Simulation summary

| compound | space group | system | experimental value | theory | remark | result |
|---|---|---|---|---|---|---|
| BiO2Sb3Se4 | Cm, monoclinic | - | - | r2SCAN meta-GGA | doubtful | mean electronic relative permittivity 14.31; long-wavelength refractive index (mean over directions) 3.784 |
| Fe3Co | P4/mmm | - | - | r2SCAN meta-GGA | - | mean ε2 of the transitions between bands from 800 to 2500 nm 24.6; mean absorption of a small sphere in water from 700 to 1350 nm 5.8 μm² per μm³; mean absorption of a small sphere in water from 400 to 700 nm 13.8 μm² per μm³ |
| As2AuLa2O | C2/m, monoclinic | - | - | r²SCAN shifted to the HSE06 gap + spin-orbit coupling | - | theoretical onset above band gap 0.58 eV; onset of direct absorption at 10 per μm 1.55 eV; direct absorption at 589 nm 24 per μm; efficiency of an ideal solar cell 0.5 μm thick by direct absorption 3.3 % |
| CCrK3O7P | P2_1/m, monoclinic | - | - | r²SCAN+U | - | electron density of states mass 3.6 m_e; effective density of conduction states at 300 K 1.7e+20 per cm³; distance to the next conduction band of its spin 0.21 eV; distance to the conduction bottom of the other spin 0.71 eV; hole mass 11 m_e; hole density of states mass 8.8 m_e |
| InNb6Te3Se5 | P-6 | - | - | r2SCAN meta-GGA | - | interband ε2 (0.5 eV) 0.99; interband ε2 (0.75 eV) 2.2; interband ε2 (1 eV) 12; interband ε2 (1.25 eV) 15; interband ε2 (1.5 eV) 14; interband ε2 (2 eV) 16 |
| Cr3VCN | Imm2 | - | - | HSE06 hybrid DFT | - | energy of formation 0.28 eV per atom |
| Ba4Nb4O24Pb2SnTi4 | P-42m, tetragonal | (0 0 1) facet | - | r2SCAN meta-GGA | - | surface energy 0.88 J/m² |
| C2N2Te3 | Pnma, orthorhombic | - | - | rVV10 | - | mean electron mass 0.64 electron masses |
| PdNi6Au2In3 | P3m1 | - | - | DFT (PBEsol) | - | volume 14.3 Å³ per atom |
| Ga4MgSr | P-6m2, hexagonal | - | - | rSCAN | doubtful: it includes the strain energy of another functional's geometry | energy of formation -0.37 eV per atom |
| Cs3PbBi2 | Ibam | - | - | r²SCAN+rVV10 | - | states at Fermi level with spin-orbit coupling 0.48 per eV per atom |
| ordered MoSi0.5Ge0.5 | P2/m, monoclinic | - | - | optB88-vdW | doubtful: it includes the strain energy of another functional's geometry | energy of formation 0.17 eV per atom |
| Zn4Be3Si3O12S | P-43n | - | - | r2SCAN meta-GGA | - | static permittivity 6.4 |
| Ag3Ca10Sr | Fm-3m, cubic | - | - | r2SCAN meta-GGA | - | nearest neighbours (Ca–Ag) 3.19 Å; nearest neighbours (Sr–Ca) 3.81 Å |
| AlSnSr | P-6m2, hexagonal | - | - | r2SCAN meta-GGA | - | states at Fermi level with spin-orbit coupling 0.32 per eV per atom |
| alpha-O2Pb | - | -1.6% uniaxial strain along [100] | O2Pb (Pbcn): a = 4.947, b = 5.951, c = 5.497 Å (diffraction, on the paper's own axes); unstrained O2Pb (α, Pbcn): density = 9.67 g/cm³ | r2SCAN meta-GGA | - | lattice constant a 4.977 Å; lattice constant b 6.006 Å; lattice constant c 5.525 Å; density 9.620 g/cm³; mean distance to the nearest neighbour 2.139 Å; shortest distance from Pb to its first shell of neighbours 2.139 Å |